{"formula": "cubic lithium oxide (Li2O)", "sg": "Fm-3m", "xc": "DFT (LDA)", "E_form [eV per atom]": -2.10, "experimental value": "formation enthalpy = -598 kJ/mol (298 K, Kubaschewski thermochemical tables)"}
{"formula": "Sc4Ru3Pd", "sg": "I4/mmm", "xc": "PET-MAD-S 1.6 (machine-learned potential)", "transverse sound velocity v_t of the polycrystalline aggregate [km s⁻¹]": 2.866, "Debye temperature from elastic wave velocities [K]": 373.2}
{"formula": "hexagonal S4 Se2 Ta2 W1", "sg": "P-6m2", "xc": "vdW-DF2", "mean density of states in a window of roughly ±0.2 eV centred on E_F [states/eV per atom]": 0.622}
{"formula": "hexagonal intermetallic Zr5AlPb3", "sg": "P6_3/mcm", "xc": "DFT (r2SCAN)", "crystal elongation from the Wulff construction": 1.14, "flatness of the Wulff construction": 1, "area fraction of the dominant facet family in the Wulff shape [%]": 54, "⟨γ⟩_Wulff [J/m2]": 1.35, "E_f of a 5 nm nanoparticle [eV per atom]": -0.210, "particle sphericity from the Wulff construction": 0.93}
{"formula": "CdHgZnSe3", "sg": "Imm2", "xc": "DFT (LDA)", "E_form [eV per atom]": -0.46}
{"formula": "rhombohedral Ge1 Mg1 Te2", "sg": "R-3m", "case": "H in an interstitial position (H(i)), in the growth that favours it most", "xc": "r²SCAN+rVV10 with HSE06 band edges", "defect formation energy at the valence band maximum (q = +1) [eV]": 1.53, "defect formation energy at the valence band maximum (q = -1) [eV]": 2.14}
{"formula": "Ag2Sn3Te4", "sg": "C2/m", "xc": "r²SCAN+rVV10", "electron effective mass m_n* (density of states) [m_0]": 0.12, "electron effective density of states (Nc) at 300 K [cm^-3]": 1.1e+18, "CB1–CB2 separation [eV]": 0.80, "m_h [m_0]": 0.18, "hole density-of-states effective mass [m_0]": 0.33, "hole effective density of states (Nv) at 300 K [cm^-3]": 4.8e+18}
{"formula": "monoclinic iridium sulfide (Ir2S7)", "sg": "P2_1/m", "xc": "hybrid DFT (HSE06)", "calculated band gap [eV]": 1.91}
{"formula": "LaPt2B2C", "sg": "I4/mmm", "xc": "the Boltzmann equation for a metal (r²SCAN, scaled by Ziman's formula, with PBEsol's spin-orbit correction)", "electrical resistivity due to phonon scattering at 77 K in the Ziman approximation, using r2SCAN with any correction for spin-orbit interaction [μΩ cm]": 4.71}
{"formula": "monoclinic gold indium arsenide (AuInAs2)", "sg": "P2/m", "xc": "DFT (r2SCAN)", "real part of the relative permittivity at 633 nm": -7.4, "imaginary dielectric function ε_2(633 nm)": 25}
{"formula": "monoclinic H1 K1 Po1", "sg": "Pm", "xc": "r²SCAN+rVV10", "H 1s PDOS at E_F (states/eV/H atom)": 0.001, "Po 6p PDOS at E_F (states/eV/Po atom)": 1.07}
{"formula": "SrV3O7", "sg": "Pnma", "xc": "PBEsol+U", "high-frequency dielectric constant ε_∞": 3.86, "ionic dielectric constant": 3.95, "refractive index (RI)": 1.96, "birefringence Δn": 0.108, "electronic zero-frequency reflectivity R(0)": 0.106, "electronic polarizability [Å³ per formula unit]": 17.8}
{"formula": "monoclinic lead iridium sulfide (PbIr4S8)", "sg": "C2", "xc": "r²SCAN shifted to the HSE06 gap", "refractive index at 589 nm at 10° to the c axis": 3.94, "refractive index at 589 nm for light polarized along b": 4.33, "index of refraction at 589 nm approximately perpendicular to the bc-plane": 4.77}
{"formula": "monoclinic potassium iron selenide (KFeSe2)", "sg": "C2/c", "xc": "r²SCAN+rVV10", "K_0 [GPa]": 22}
{"formula": "CdAl4As4S", "sg": "R3m", "case": "+1.5% biaxial strain in the (0001) plane, other dimensions held", "xc": "DFT (PBEsol)", "energy relative to the unstrained structure [meV per atom]": 5.102, "avg. in-plane stress (+ = tension) [GPa]": 2.360}
{"formula": "tetragonal Ba1 Ge1 P1 Rh2", "sg": "I4mm", "xc": "DFT (r2SCAN)", "avg. Bader charge (Ba) [e]": 1.32, "avg. Bader charge (Rh) [e]": -0.36, "avg. Bader charge (Ge) [e]": -0.16, "avg. Bader charge (P) [e]": -0.44}
{"formula": "rhombohedral tantalum niobium selenide (Ta2NbSe3)", "sg": "R32", "xc": "rVV10", "mean density of states in a window of roughly ±0.4 eV centred on E_F [states/eV per atom]": 0.815}
{"formula": "Cd0.3125Mg0.6875Te/In0.8125Al0.1875Sb on Cd0.3125Mg0.6875Te(110)", "xc": "HSE06 + spin-orbit coupling", "remark": "this method failed a lab check: barrier for electrons", "ΔE_c (In0.8125Al0.1875Sb relative to Cd0.3125Mg0.6875Te) [eV]": -0.780}
{"formula": "tetragonal lanthanum iridium gallium arsenide (La2Ir4GaAs3)", "sg": "P-4m2", "xc": "DFT (r2SCAN)", "N(E_F) including spin-orbit coupling [per eV per atom]": 0.56}
{"formula": "cubic intermetallic LiMoOsAl", "sg": "F-43m", "case": "-1.2% biaxial strain in the (001) plane", "xc": "DFT (LDA)", "calculated band gap [eV]": 0.00}
{"formula": "Pb5Bi2Te2Se6", "sg": "P-3m1", "xc": "r²SCAN+rVV10", "energy above the convex hull [meV per atom]": 0.0, "cohesive energy (E_coh) [eV per atom]": 3.35, "D_calc [g cm⁻³]": 7.98, "formation energy E_f calculated with spin–orbit coupling (SOC) [eV per atom]": -0.463}
{"formula": "hexagonal intermetallic MnFe6Ga", "sg": "P-6m2", "xc": "DFT (PBEsol)", "remark": "doubtful", "a-axis length [Å]": 4.991, "c-axis lattice parameter [Å]": 4.005}
{"formula": "CaMgSe2", "sg": "R-3m", "case": "Ca on Mg's site, in the growth that favours it most", "xc": "r²SCAN with HSE06 band edges", "E_form (E_F at midgap) [eV]": 0.14}
{"formula": "cinnabar-type HgO", "xc": "r²SCAN+rVV10 and r²SCAN", "remark": "signs depend on the cell's orientation", "piezoelectric coefficient e11 [C/m²]": -0.02, "piezoelectric coefficient e14 [C/m²]": -0.02}
{"formula": "triclinic C18H12Dy2O14", "sg": "P-1", "xc": "r²SCAN+rVV10", "elastic stiffness C24 [GPa]": 6.7, "elastic stiffness C25 [GPa]": -8.9, "elastic stiffness C26 [GPa]": -11.4, "elastic stiffness C34 [GPa]": 21.6, "elastic stiffness C35 [GPa]": -12.2, "elastic stiffness C36 [GPa]": 5.3}
{"formula": "monoclinic silver nickel fluoride (Ag3NiF6)", "sg": "P2_1/c", "xc": "r²SCAN+U shifted to the HSE06 gap", "static index of refraction (electronic only)": 2.11, "high-frequency dielectric constant ε_∞": 4.46, "index of refraction at 589 nm": 2.00, "static electronic birefringence": 0.452, "birefringence at 589 nm": 0.852, "direct absorption onset at α = 1 μm⁻¹ [eV]": 1.69}
{"formula": "cubic manganese cobalt germanide (MnCo2Ge)", "sg": "Fm-3m", "case": "-2% biaxial strain in the (111) plane", "xc": "hybrid DFT (HSE06)", "volume [Å3/atom]": 11.4}
{"formula": "tetragonal scandium molybdenum indium carbide (Sc2MoInC)", "sg": "P4/mmm", "xc": "DFT (r2SCAN)", "interband ε_2 at 3 eV": 15, "interband ε_2 at 5 eV": 7.7}
{"formula": "triclinic copper zinc vanadium oxide (Cu3ZnV4O14)", "sg": "P1", "case": "gap: own, wavelength: 193, period: 100, width: 30, height: 150", "xc": "r²SCAN+U, with independent particles", "n_film(193 nm)": 1.79, "film k at 193 nm": 1.31}
{"formula": "monoclinic C3 Ge8 Si5", "sg": "Cm", "case": "neutral C vacancy (V(C)) (site 1 of 3), 48-atom cell", "xc": "DFT (r2SCAN)", "mean radial displacement of the defect's first coordination shell (positive outward) [Å]": -0.849, "maximum change in position of a host atom [Å]": 0.849}
{"formula": "tetragonal magnesium indium sulfide (MgIn2S4)", "sg": "P4_122", "xc": "hybrid DFT (HSE06)", "calculated band gap [eV]": 2.11}
{"formula": "P-3m1 PtSe2(0001) on P42/mnm TiO2(110)", "xc": "r²SCAN+rVV10", "shortest interfacial contact distance [Å]": 2.97, "interfacial dipole energy [eV]": -0.38}